Q: What does LAK give for rock-salt LiCl in #225?
A: The volume is 17.0 A^3/atom.
Experiment gives it a volume of 17.00 Å³/atom (diffraction).

Q: What does r²SCAN give for Ti₂₄Ga₆Ge₆O in #189 (ISPIN = 1)?
A: The volume is 15.6 A^3/atom.

Q: What does r2SCAN+D3(BJ) give for YScNb2O8 in P2?
A: The volume is 11.7 A^3/atom.

Q: What does r²SCAN give for Zr₂Ti₂Mn₃Rh in #123 ((4,4) superlattice) (remark: doubtful)?
A: The volume is 16.5 A^3/atom.

Q: What does r²SCAN give for SrRhZn₃ in #129?
A: The volume is 20.6 A^3/atom.

Q: What does r²SCAN give for Sc₄HfZr in #15?
A: The volume is 24.2 A^3/atom.

Task: estimate the rVV10 result for Ga₂TeSe in #187 (-1.2% uniaxial deformation along [112̄0]).
Answer: volume 28.3 A^3/atom

Q: What does r²SCAN give for Ca₂Pd₄ZnSi₃ in #115?
A: The volume is 17.7 A^3/atom.

Task: estimate the r²SCAN result for Ba₄Hg₃Tl in #139.
Answer: volume 36.8 A^3/atom

Q: What does r²SCAN give for PrCoH in #141 (ISPIN = 1)?
A: The volume is 16.8 A^3/atom.

Q: What does r²SCAN give for LaTa₄Ge₂ in #65?
A: The volume is 19.9 A^3/atom.

Task: estimate the PBEsol+D3(BJ) result for BeZn2STe2 in P63mc (+3% biaxial strain in the (11-20) plane).
Answer: volume 23.2 A^3/atom

Q: What does LDA give for RbAsF₄ in #5?
A: The volume is 16.8 A^3/atom.

Q: What does LC-ωPBE give for Pb₃Sn₂S₂Se₃ in #160?
A: The volume is 27.7 A^3/atom.

Task: estimate the r2SCAN+U result for TlCr(PO4)2 in R-3.
Answer: volume 12.3 A^3/atom

Task: estimate the r²SCAN result for Pb₂SiGe₂C in #156.
Answer: volume 23.7 A^3/atom

Task: estimate the r²SCAN result for Ta₂FeB₂ in #127.
Answer: volume 11.3 A^3/atom

Task: estimate the WC result for HfSiGe₂ in #38.
Answer: volume 21.6 A^3/atom

Q: What does r2SCAN+rVV10 give for C₁₂H₁₀N₂O₄S in #2?
A: The volume is 9.8 A^3/atom.

Task: estimate the r²SCAN result for BaZrO3 in R-3c.
Answer: volume 14.9 A^3/atom
Experimentally, BaZrO3 (Pm-3m) has a volume of 14.73 Å³/atom (diffraction).

Q: What does r2SCAN+U give for GdVO₄ in #141?
A: The volume is 13.8 A^3/atom.
When it is measured, the volume is 13.63 Å³/atom (diffraction).

Q: What does MS2 give for LiZrIrPb in F-43m?
A: The volume is 17.2 A^3/atom.

Q: What does r2SCAN+rVV10 give for C30H12F6N2O2S4 in P-1?
A: The volume is 11.1 A^3/atom.
When it is measured, the volume is 11.50 Å³/atom (93 K, diffraction).

Task: estimate the r2SCAN+rVV10 result for Sn₅Te₄Se in #87.
Answer: volume 30.7 A^3/atom

Task: estimate the r2SCAN+rVV10 result for BiN₂F₅ in #71.
Answer: volume 17.1 A^3/atom

Q: What does MACE-MPA-0 (machine-learned potential) give for TiCu₂Zn in #123 (remark: doubtful: it relaxed to a cell whose proportions differ from the given one's by over 8%)?
A: The volume is 13.8 A^3/atom.

Q: What does r2SCAN+U+rVV10 give for Cu₂CoSbO₅ in #2?
A: The volume is 12.1 A^3/atom.

Task: estimate the r²SCAN result for Al₂NP in #156 (at p = 3 GPa).
Answer: volume 14.6 A^3/atom

Task: estimate the HSE result for ZrNiSi in C2/m.
Answer: volume 14.9 A^3/atom

Q: What does PET-OMat-S (machine-learned potential) give for Co₂Ga₂Ge in #164 (+2% biaxial strain parallel to (0001))?
A: The volume is 14.2 A^3/atom.

Task: estimate the HSE result for Mg₂AsP₇ in #1 (+2% biaxial strain parallel to (001)).
Answer: volume 20.7 A^3/atom

Q: What does GGA-PBEsol give for CoPdCu₂N in #123 (-1.5% biaxial strain parallel to (001))?
A: The volume is 10.7 A^3/atom.